We ran PET-OMat-S (machine-learned potential) on beryllium zinc sulfide (BeZnS2) (space group No. 115) and found that its volume is 17.2 Å³ per atom.

When manganese iron sulfide (MnFe2S4) (space group No. 5) is calculated with r2SCAN meta-GGA, the volume is 22.6 Å³ per atom.

When CuAu-ordered GaAlN2 (space group P-4m2) is calculated with MS2, the volume is 11.1 Å³ per atom.

We ran DFT-LDA on strontium magnesium nitride (SrMg2N2) (space group No. 164) and found that its volume is 13.8 Å³ per atom.

We ran r2SCAN+rVV10 on BiInTeSe2 (space group R3m) and found that its volume is 29.0 Å³ per atom.

We ran GGA-PBE on CdGeN2 (space group No. 160) (+2% (0001) biaxial strain) and found that its volume is 14.5 Å³ per atom.

When thallium yttrium telluride (TlYTe4) (space group No. 125) is calculated with r2SCAN+rVV10, the volume is 32.9 Å³ per atom.

When cubic BaTiO3 is calculated with HSE06 hybrid DFT, the volume is 12.6 Å³ per atom. When it is measured, the volume is 13.61 Å³/atom (diffraction).

We ran r2SCAN meta-GGA on Ba2ThTeO6 (space group No. 148) and found that its volume is 17.2 Å³ per atom.

When K2CaSiO4 (space group No. 82) is calculated with r2SCAN meta-GGA, the volume is 16.5 Å³ per atom.

When Pt (space group No. 225) is calculated with GGA-PBEsol, the volume is 15.0 Å³ per atom. In experiments on it, the volume is 15.09 Å³/atom (diffraction).

We ran GGA-PBE on intermetallic AuBe (space group No. 198) and found that its volume is 13.1 Å³ per atom. When it is measured, the volume is 12.71 Å³/atom (diffraction).

We ran PET-MAD-S 1.6 (machine-learned potential) on intermetallic TiTaCu2 (space group No. 225) and found that its volume is 14.6 Å³ per atom.

We ran r2SCAN meta-GGA on Al3BC3 (space group No. 194) and found that its volume is 11.3 Å³ per atom.

When TeOF2 (space group No. 4) is calculated with r2SCAN+rVV10, the volume is 15.3 Å³ per atom. Experimentally, TeOF2 (P21) has a volume of 15.07 Å³/atom (diffraction).

When yttrium indium chloride (YIn3Cl6) (space group No. 4) is calculated with r2SCAN+rVV10, the volume is 29.6 Å³ per atom.

We ran r2SCAN meta-GGA on KBiSiO5 (space group No. 150) and found that its volume is 13.9 Å³ per atom.

When Cs7GdO4S (space group No. 146) is calculated with GGA-PBE, the volume is 37.5 Å³ per atom.

When LiBO2 (space group No. 122) (-0.75% (001) biaxial strain) is calculated with GGA-PBEsol, the volume is 7.1 Å³ per atom. Experimentally, unstrained LiBO2 (P21/c) has a volume of 9.26 Å³/atom (diffraction).

We ran r2SCAN+D4 on HgCdSbBr (space group No. 51) and found that its volume is 34.9 Å³ per atom.

We ran GGA-PBEsol on ZrW2B4 (space group Immm) and found that its volume is 10.1 Å³ per atom.

When EuSO3 (space group No. 11) is calculated with r2SCAN+rVV10, the volume is 13.6 Å³ per atom.

When CuAu-ordered GaAs0.5P0.5 (space group No. 115) (superlattice, 1/1 stacking) is calculated with GFN1-xTB (tight binding), the volume is 23.2 Å³ per atom.

We ran r2SCAN meta-GGA on lithium gallium arsenide (Li3GaAs2) (space group No. 64) and found that its volume is 18.1 Å³ per atom.